Computed values

Calculations on rhombohedral La$_{3}$Pt$_{8}$Ga in R3m with DFT-r2SCAN yield a volume per atom of 19.7 Å3/atom.
Calculations on orthorhombic Ba$_{3}$Zn$_{2}$In$_{9}$ in Immm with DFT-r2SCAN yield a volume per atom of 28.4 Å3/atom.
With r2SCAN+U, we obtain for monoclinic Hg$_{2}$WO$_{4}$ in C2/c a volume per atom of 16.4 Å3/atom.
With r2SCAN+rVV10, we obtain for Mg2Fe2Se5 in Pca21 a volume per atom of 19.2 Å3/atom.
Calculations on orthorhombic LuCoC$_{2}$ in Amm2 with r2SCAN0 yield a volume per atom of 11.5 Å3/atom.
Calculations on tetragonal ordered AuBr$_{0.5}$I$_{0.5}$ in P-42$_{1}$m (at 1 GPa) with DFT (LDA) yield a volume per atom of 26.5 Å3/atom.
With r2SCAN+rVV10, we obtain for orthorhombic AlGe$_{8}$Sb in Pmn2$_{1}$ a volume per atom of 23.9 Å3/atom.
With DFT-r2SCAN, we obtain for L21 CrCo$_{2}$Al (+1% biaxial strain in the (001) plane) a volume per atom of 11.5 Å3/atom.
With PET-OMat-S (machine-learned potential), we obtain for monoclinic Ba$_{2}$BiSbO$_{6}$ (+2% uniaxial strain along [100]) a volume per atom of 16.4 Å3/atom. Experiment gives unstrained Ba2BiSbO6 (C2/m) a volume of 15.54 Å³/atom (diffraction).
Calculations on trigonal PtAgBi$_{2}$ in P-3m1 with DFT-r2SCAN yield a volume per atom of 24.6 Å3/atom.
With DFT-r2SCAN, we obtain for monoclinic ZrV$_{5}$P$_{3}$ in P2$_{1}$/m a volume per atom of 13.6 Å3/atom.
Calculations on tetragonal K$_{2}$SrSiO$_{4}$ in I-42m with DFT-HSE06 yield a volume per atom of 17.0 Å3/atom.
With EAM (force field), we obtain for orthorhombic Ta$_{3}$W$_{13}$ in Amm2 (at 7.5 GPa) a volume per atom of 15.8 Å3/atom.
With DFT-r2SCAN, we obtain for Ba2(HF2)(PF6)F2 in P-1 a volume per atom of 14.5 Å3/atom.
With PET-OMAD-S (machine-learned potential), we obtain for orthorhombic B$_{5}$P$_{2}$AsSb$_{2}$ in Imm2 a volume per atom of 14.2 Å3/atom.
Calculations on rhombohedral ordered In$_{1.5}$Al$_{0.5}$O$_{3}$ in R-3 with DFT-HSE06 yield a volume per atom of 11.8 Å3/atom.